{"compound": "Ba2YInTe5", "space_group": "Cmc21", "method": "HSE06+D3", "computed band gap [eV]": 1.39, "measured": "band gap 1.36 eV (powder, diffuse reflectance)"}
{"compound": "orthorhombic La₃YAg₂", "space_group": "Pmc2₁, no. 26", "method": "r²SCAN", "nearest-neighbour La–Ag distance [Å]": 3.00, "nearest-neighbour Y–Ag distance [Å]": 3.07}
{"compound": "Na2Cu(CO3)(SO4)", "space_group": "P21/m", "method": "r²SCAN", "nearest-neighbour C–O distance [Å]": 1.24, "nearest-neighbour S–O distance [Å]": 1.46, "nearest-neighbour Cu–O distance [Å]": 1.98, "nearest-neighbour Na–O distance [Å]": 2.29}
{"compound": "orthorhombic BaGaF₅", "space_group": "P2₁2₁2₁, no. 19", "system": "O replacing F (OF), Wyckoff position 4a (0.02, 0.86, 0.0)", "method": "r2SCAN with HSE06 band edges", "zero-phonon transition energy for electron capture by the q = 0 defect [eV]": 4.95, "lattice relaxation energy for electron capture by the 0 charge state [eV]": 2.00, "average phonon energy ⟨ħω⟩ for electron trapping at a defect of charge 0 [meV]": 44, "lower bound on the HR factor for electron capture at charge 0": 45.9, "PL peak position for radiative electron capture by the 0 charge state [eV]": 2.95}
{"compound": "BaCd2Pb3S6", "space_group": "C2/m", "method": "MS0", "remark": "doubtful: it includes the strain energy of another functional's geometry", "formation energy per atom [eV/atom]": -0.78}
{"compound": "RbTmS2", "space_group": "R-3m", "method": "r2SCAN+rVV10", "formation energy per atom [eV/atom]": -2.18}
{"compound": "orthorhombic LaRu₂Al₁₀", "space_group": "Cmcm, no. 63", "method": "r²SCAN", "remark": "metallic, and in good metals electrons carry most of the heat", "ratio of bulk to shear moduli (K/G)": 1.49, "longitudinal acoustic velocity [km/s]": 6.91, "shear-wave speed cs [km/s]": 4.11, "Debye-averaged speed of sound [km/s]": 4.55, "θ_Debye [K]": 532, "amorphous limit of the lattice thermal conductivity [W/m·K]": 1.3}
{"compound": "Bi6TiV2O16", "space_group": "C2", "method": "r²SCAN", "remark": "signs depend on the cell's orientation", "e34 component of the piezoelectric stress tensor [C/m²]": 1.15, "e36 component of the piezoelectric stress tensor [C/m²]": -0.66}
{"compound": "orthorhombic BeAl₂SnN₄", "space_group": "Pmc2₁, no. 26", "method": "r²SCAN", "G [GPa]": 116, "Young's modulus [GPa]": 288}
{"compound": "triclinic LiPbP₃O₉", "space_group": "P-1, no. 2", "method": "r²SCAN", "electron density-of-states effective mass [m₀]": 2.0, "effective density of states for electrons at T = 300 K [cm⁻³]": 7.2e+19, "splitting between the lowest and second-lowest conduction bands [eV]": 0.16, "mh* [m₀]": 2.8, "DOS effective mass m*_DOS (holes) [m₀]": 4.4, "Nv at 300 K [cm⁻³]": 2.3e+20}
{"compound": "trigonal Ta₄CN", "space_group": "P-3m1, no. 164", "method": "HSE06", "remark": "without LO-TO splitting", "maximum zone-center phonon frequency (no LO-TO splitting) [cm⁻¹]": 676}
{"compound": "tetragonal Ir₄Zn₅", "space_group": "I4/mmm, no. 139", "method": "r²SCAN", "L* value": 78, "a* (CIELAB colour)": -2, "b* value": -1, "chroma C*": 3}
{"compound": "monoclinic Sr₂Cu(PO₄)₂", "space_group": "C2/m, no. 12", "system": "at T = 300 K", "method": "r²SCAN", "lattice thermal conductivity along the a axis [W/m·K]": 3.1, "lattice thermal conductivity κl in the b direction [W/m·K]": 3.3, "lattice thermal conductivity along the c axis [W/m·K]": 2.5}
{"compound": "tetragonal Zr₆TiNb", "space_group": "I4/mmm, no. 139", "method": "r²SCAN", "magnetic moment per atom [μB/atom]": 0.00}
{"compound": "tetragonal TaPt₁₂Al₃", "space_group": "P4/mmm, no. 123", "method": "r²SCAN", "C11 [GPa]": 360, "C12 [GPa]": 199, "C13 [GPa]": 199, "C33 [GPa]": 353, "C44 [GPa]": 117, "C66 [GPa]": 119}
{"compound": "trigonal CaTiWO₆", "space_group": "P-31c, no. 163", "system": "mobile holes (h⁺)", "method": "r2SCAN + spin-orbit coupling", "maximum S²σ/τ at 300 K [×10¹⁰ W/(m K² s)]": 19, "maximum S²σ/τ at 600 K [×10¹⁰ W/(m K² s)]": 26, "maximum S²σ/τ at 900 K [×10¹⁰ W/(m K² s)]": 28}
{"compound": "monoclinic AlBiO₃", "space_group": "C2/m, no. 12", "system": "(001) biaxial strain, ε = +1%", "method": "r²SCAN", "wavenumber of the lowest-lying optical phonon at the Brillouin zone centre (negative if imaginary) [cm⁻¹]": 70.98}
{"compound": "Ag2FeI4", "space_group": "I-42m", "method": "r2SCAN+U+rVV10", "largest sphere-integrated spin magnetic moment [μ_B]": 3.60}
{"compound": "tetragonal Co₃ZnAl₂", "space_group": "P4/mmm, no. 123", "method": "r²SCAN", "unscreened Drude plasma energy [eV]": 3.95, "minimum unscreened ħω_p over polarizations [eV]": 3.41, "lowest plasmon frequency [eV]": 18.32, "localised surface plasmon Q factor (−ε1/ε2) for 633 nm light": 0.02, "solar absorptance at zero transmittance [%]": 46, "daylight transmission at 10 nm thickness [%]": 28}
{"compound": "tetragonal Ba₃In₂O₆", "space_group": "I4/mmm, no. 139", "method": "HSE12", "computed smallest valence-to-conduction band gap at the same k-point [eV]": 3.346}
{"compound": "Rb2CuCl4", "space_group": "Cmce", "method": "r2SCAN0", "computed smallest direct gap [eV]": 4.48}
{"compound": "La2MgPtO6", "space_group": "P21/c", "system": "electrons", "method": "HSE06 + spin-orbit coupling", "maximum S²σ/τ at 300 K [×10¹⁰ W/(m K² s)]": 15, "maximum S²σ/τ at 600 K [×10¹⁰ W/(m K² s)]": 30, "maximum S²σ/τ at 900 K [×10¹⁰ W/(m K² s)]": 35}
{"compound": "tetragonal La₂Pd₄GaP₃", "space_group": "P-4m2, no. 115", "method": "r²SCAN", "absorptive part of the interband relative permittivity at 3 eV": 10, "absorptive part of the interband relative permittivity at 5 eV": 7.5}
{"compound": "orthorhombic CsLiNpO₃", "space_group": "Cmcm, no. 63", "method": "r2SCAN+U", "⟨q_Bader⟩(Cs) [e]": 0.83, "⟨q_Bader⟩(Li) [e]": 0.87, "⟨q_Bader⟩(Np) [e]": 2.42, "⟨q_Bader⟩(O) [e]": -1.38}
{"compound": "triclinic KHg₂InF₈", "space_group": "P-1, no. 2", "method": "r²SCAN", "E above hull [meV per atom]": 47, "E_coh [eV/atom]": 3.16, "ρ_calc [g/cm^3]": 6.54, "formation enthalpy with spin-orbit coupling [eV/atom]": -2.219}
{"compound": "orthorhombic Na₂MgTeS₄", "space_group": "Imma, no. 74", "method": "r2SCAN + spin-orbit coupling", "SOC-induced valence-band spin splitting [meV]": 0.00, "spin-splitting parameter α of the valence band [eV Å]": 0.00, "spin-splitting energy ΔE (CB) [meV]": 0.00, "linear spin-splitting coefficient of the conduction band [eV Å]": 0.00}
{"compound": "rhombohedral Ca₄ZnPb₂", "space_group": "R-3m, no. 166", "method": "HSE06", "computed band gap [eV]": 0.00}
{"compound": "rutile tin(IV) oxide", "space_group": "P4₂/mnm, no. 136", "system": "Sb replacing Sn (SbSn), at the allowed chemical potentials that minimize its formation energy", "method": "r2SCAN with HSE06 band edges", "remark": "further charges may be stable", "defect formation energy at the valence band maximum (q = +1) [eV]": -2.91}
{"compound": "AgIrS2", "space_group": "P21/m", "system": "electrons", "method": "r2SCAN + spin-orbit coupling", "remark": "The undoped crystal's own electrons and holes change the coefficient by 10 μV/K or more up to 10¹⁸ per cm³ at 900 K, and the second set's often at heavier doping and lower temperature too. Those values hang on the gap, and on giving electrons and holes the same relaxation time. r2SCAN usually makes a gap too narrow. HSE06 gives these bands a gap of 1.82 eV", "S at carrier concentration 1e+18 cm⁻³ and T = 300 K [uV/K]": -525, "S at carrier concentration 1e+19 cm⁻³ and T = 300 K [uV/K]": -329, "S at carrier concentration 1e+20 cm⁻³ and T = 300 K [uV/K]": -149, "S at carrier concentration 1e+21 cm⁻³ and T = 300 K [uV/K]": -40}
{"compound": "orthorhombic ZnBeTe₂", "space_group": "Pmn2₁, no. 31", "method": "r2SCAN+rVV10", "G [GPa]": 32.6, "Young's modulus [GPa]": 81.9, "Poisson's ratio": 0.26, "ρ_calc [g/cm^3]": 5.45, "bulk modulus B [GPa]": 56.1, "AU": 0.50}
{"compound": "hexagonal Sc₃Ni₂IrAl₃", "space_group": "P-62m, no. 189", "method": "r²SCAN", "unscreened Drude plasma energy [eV]": 3.63, "minimum unscreened ħω_p over polarizations [eV]": 2.52, "lowest plasmon frequency [eV]": 15.37, "solar absorptance at zero transmittance [%]": 40, "daylight transmission at 10 nm thickness [%]": 24, "width of the photon-energy range with hyperbolic dispersion [eV]": 0.00}
{"compound": "monoclinic SrTeO₃·H₂O (010) surface", "space_group": "P2₁/c, no. 14", "system": "terminated by O over Te", "method": "r2SCAN+rVV10", "outward relaxation of surface O atoms relative to the slab center [Å]": 0.05}